According to G0W0+BSE, Sn2ZrPbO6 in P4mm has a real part of the complex refractive index at 589 nm with excitonic effects of 2.538.

At the r2SCAN+rVV10 level, Fm-3m SrCl2(110) on P21/m ZrS3(001) shows a work of separation per unit area of 0.301 J/m², a shortest film–substrate distance of 3.26 angstrom and an interface dipole of 0.0259 eV.

At the r2SCAN with spin–orbit coupling level, hole carriers in CuGeIrS4 in Imma (remark: The undoped crystal's own electrons and holes change the coefficient by 10 μV/K or more up to 10¹⁹ per cm³ at 900 K, and the second set's often at heavier doping and lower temperature too. Those values, of which some even have their sign reversed, hang on the gap, and on giving electrons and holes the same relaxation time. r2SCAN usually makes a gap too narrow. HSE06 gives these bands a gap of 1.37 eV) shows a S (300 K, doping 1e+18 cm⁻³) of 557 μV/K, a S (300 K, doping 1e+19 cm⁻³) of 361 μV/K, a S (300 K, doping 1e+20 cm⁻³) of 182 μV/K and a S (300 K, doping 1e+21 cm⁻³) of 75 μV/K.

At the r2SCAN+U level, CoSb2O6 in P-31m shows an elastic modulus c11 of 312 GPa, an elastic modulus c12 of 154 GPa, an elastic modulus c13 of 75.8 GPa, an elastic modulus c33 of 164 GPa, an elastic modulus c44 of 52.8 GPa and an elastic modulus c15 of -12.8 GPa.

According to r2SCAN, the yttrium indium silicide Y4InSi in P21/m has a 4d orbital population per Y atom (occupied states) of 2.0, an occupied Y 4d band center relative to the Fermi level of -1.48 eV, a 5s orbital population per In atom (occupied states) of 1.2, an occupied In 5s band center relative to the Fermi level of -5.61 eV, a 5p orbital population per In atom (occupied states) of 2.6 and an occupied In 5p band center relative to the Fermi level of -1.53 eV.

Measurements on LiRhAl2 (Fm-3m) find a volume of 13.35 Å³/atom (diffraction). At the r2SCAN+rVV10 level, the Li-Rh-Al compound LiRhAl2 in Fm-3m shows an average volume per atom of 13.4 A^3/atom.

At the r2SCAN level, Rh6Ga5Si in Immm shows an interband part of Im ε(ω) at a photon energy of 3 eV of 13 and an interband part of Im ε(ω) at a photon energy of 5 eV of 5.5.

According to r2SCAN+DMFT at 600 K with a fixed double counting, paramagnetic, Nb2Mo2Mn8InAlSn2 in P4/mmm (double counting: fixed, bands: r2scan, kelvin: 600) has a DMFT-calculated electronic gap of the paramagnet of 0.0 eV, a largest dynamically screened local magnetic moment along a single axis in the paramagnetic phase (DMFT) of 0.94 μB and a maximum DMFT instantaneous local moment √⟨m_z²⟩ of 2.21 μB.

According to r2SCAN, orthorhombic GdScO3 has a thermal pressure slope ∂P_th/∂T along a at 300 K of 4.0 MPa/K, a thermal pressure slope ∂P_th/∂T along b at 300 K of 3.3 MPa/K and a ∂P_c/∂T at constant strain at 300 K of 4.7 MPa/K.

At the LDA level, the yttrium indium gallium nitride YInGa2N4 in P3m1 shows an average volume per atom of 13.6 A^3/atom.

According to r2SCAN, the Ca-Rh-Sn compound CaRh3Sn2 in P6/mmm has a minimum Rh–Sn interatomic distance of 2.62 angstrom and a minimum Ca–Sn interatomic distance of 3.37 angstrom.

At the r2SCAN+rVV10 with HSE06 band edges level, trigonal HfS2(0001) on zircon-type TaBO4(100) shows a valence band lineup (film measured from the substrate) of 2.17 eV and a conduction band lineup (film measured from the substrate) of -1.27 eV.

At the r2SCAN+rVV10 with HSE06 band edges level, Ba vacancy in Ba2HfSe2S2 in I4/mmm (remark: further charges may be stable) shows a ZPL (e⁻ capture at q = +3) of 1.21 eV, an E_rel (e⁻ capture at q = +3) of 0.29 eV, a mean energy of the phonons coupled to electron capture by a center of charge +3 of 24 meV, a lower limit of the Huang-Rhys parameter for electron capture at q = +3 of 12.0, a classical CC-diagram barrier to nonradiative electron trapping by a defect of charge +3 of 0.72 eV and a luminescence band maximum for radiative capture of an electron by the defect with charge +3 of 0.92 eV.

At the r2SCAN level, the titanium nickel phosphide TiNi4P2 in P42/mnm shows a rigidity modulus of 78 GPa and a modulus of elasticity in tension of 209 GPa.

According to r2SCAN, Sr3LaIr8 in R3m has a saturation magnetization of 0.082 T and a spin polarisation P(E_F) of -25 %.

At the r2SCAN level, the Sr-Cu-Ga compound Sr2Cu3Ga5 in Ibam shows a formation enthalpy of -0.37 eV per atom.